DFT results

Formula, Symmetry, Case, experimental value, Method, Remark, Result
C22H16N2O, "P1, triclinic", -, -, r2SCAN+rVV10, -, field gradient Vzz (O) -15.3 ×10²¹ V/m²; field gradient's asymmetry (O) 0.12; quadrupole coupling size (O) 9.48 MHz; highest NQR line (O) 2.84 MHz
Zn3AgCa2Ge4, "P-4m2, tetragonal", -, -, r²SCAN, -, calculated band gap 0.00 eV
Rb6IBr5, "C2/m, monoclinic", -, -, r2SCAN+rVV10, -, rms displacement along one axis at 298 K (Rb) 0.180 Å; rms displacement along one axis at 298 K (I) 0.179 Å; rms displacement along one axis at 298 K (Br) 0.181 Å
TiBaGeO5, "C2/c, monoclinic", holes in the valence band, -, HSE06 + spin-orbit coupling, -, Seebeck coefficient at 600 K (doping 1e+18 per cm³) 836 μV/K; Seebeck coefficient at 600 K (doping 1e+19 per cm³) 637 μV/K; Seebeck coefficient at 600 K (doping 1e+20 per cm³) 439 μV/K; Seebeck coefficient at 600 K (doping 1e+21 per cm³) 242 μV/K
NbZrHfN3, "P-6m2, hexagonal", -, -, r2SCAN+SOC, -, formation energy -1.65 eV per atom
TiHfGe, "Ima2, orthorhombic", -, -, r²SCAN, -, density of states within about 0.4 eV of the Fermi level 0.489 states/eV per atom; highest zone-centre vibration of the computed cell 293.6 cm⁻¹; energy of mixing from Hf2Ge and Ti2Ge in the I4/mcm structure 26.73 meV/atom
β′-AgMg, -, -, bulk modulus 66 GPa, "PET-MAD, Reuss's bound at 300 K, on a structure that the potential relaxed and DFT didn't", -, bulk modulus 61 GPa
Li2SO4·H2O, "P21, monoclinic", -, volume 10.33 Å³/atom (diffraction), r2SCAN+rVV10, -, volume 9.9 Å³ per atom
amorphous Si2Sm2O7 on GaN, -, -, -, dielectric-dependent PBE0, a learned potential made the glass; 4f levels left out, calculated insulator gap 7.021 eV
CuSi, Pnma, -, -, r²SCAN, -, interband ε2 (3 eV) 25; interband ε2 (5 eV) 7.9
GaAg2LaS4, "I-4, tetragonal", -, -, GGA-PBEsol, -, lowest optical phonon at the zone centre (negative if imaginary) 24.45 cm⁻¹; mean electronic relative permittivity 7.055; long-wavelength refractive index (mean over directions) 2.656
HfTiMoPt, F-43m, -, -, r²SCAN, -, plasma frequency 3.01 eV; rms Fermi velocity 3.93 ×10⁵ m/s; resistivity times mean free path 23.0 ×10⁻¹⁶ Ω m²
CoFeTaTi, "F-43m, cubic", under biaxial strain of -1% in the (001) plane, -, LDA (VWN), -, net magnetic moment 0.27 μB per atom
Zr2Sb2S7, Imm2, -, -, r2SCAN+rVV10, has imaginary modes; without LO-TO splitting, highest zone-center phonon frequency 380 cm⁻¹
TiPt12Ga3, P4/mmm, -, -, r²SCAN, -, mean Bader basin volume (Ti) 8.6 Å³; mean Bader basin volume (Pt) 16.6 Å³; mean Bader basin volume (Ga) 10.4 Å³
Ni3CoMo2Si6, "Pm, monoclinic", -, -, SCAN+rVV10, doubtful: it includes the strain energy of another functional's geometry, energy of mixing from MoNi2Si3 and MoCo2Si3 in the R3m structure 11.40 meV/atom
Co2Y2B2C, "C2/m, monoclinic", -, -, r²SCAN, -, unscreened plasma energy of free electrons 3.07 eV; least unscreened plasma energy over polarisations 2.41 eV; lowest plasmon 15.28 eV; sunlight absorbed by an opaque piece 49 %; daylight through a 10 nm film 29 %; width of hyperbolic range 0.00 eV
CrBi2TlO6, "R3, rhombohedral", -, -, r2SCAN+U, -, nearest neighbours (Cr–O) 2.01 Å; nearest neighbours (Tl–O) 2.18 Å; nearest neighbours (Bi–O) 2.29 Å
AlHf2, "P63/mmc, hexagonal", -, -, r²SCAN, -, lowest optical phonon at the zone centre (negative if imaginary) 82.48 cm⁻¹
SrYGaS4, P21/m, -, -, r2SCAN shifted to the HSE06 gap, -, refractive index at long wavelengths 2.30; electronic permittivity 5.28; refractive index at 589 nm 2.40; birefringence at long wavelengths 0.078; birefringence at 589 nm 0.080; Abbe number 17
Ti2CoPd9, P4/mmm, -, -, r²SCAN, -, states at the Fermi level 0.59 per eV per atom
CsSb2F7, C2/c, electrons, -, HSE06 + spin-orbit coupling, -, Seebeck coefficient at 300 K (doping 1e+18 per cm³) -567 μV/K; Seebeck coefficient at 300 K (doping 1e+19 per cm³) -370 μV/K; Seebeck coefficient at 300 K (doping 1e+20 per cm³) -182 μV/K; Seebeck coefficient at 300 K (doping 1e+21 per cm³) -38 μV/K
Ga2Ca3As4, "C2/c, monoclinic", -, -, r²SCAN, -, energy above hull 11 meV/atom; cohesive energy 3.63 eV/atom; density 4.25 g/cm³
TlTiO(PO4), Pna21, -, -, revPBE, -, electronic permittivity 4.30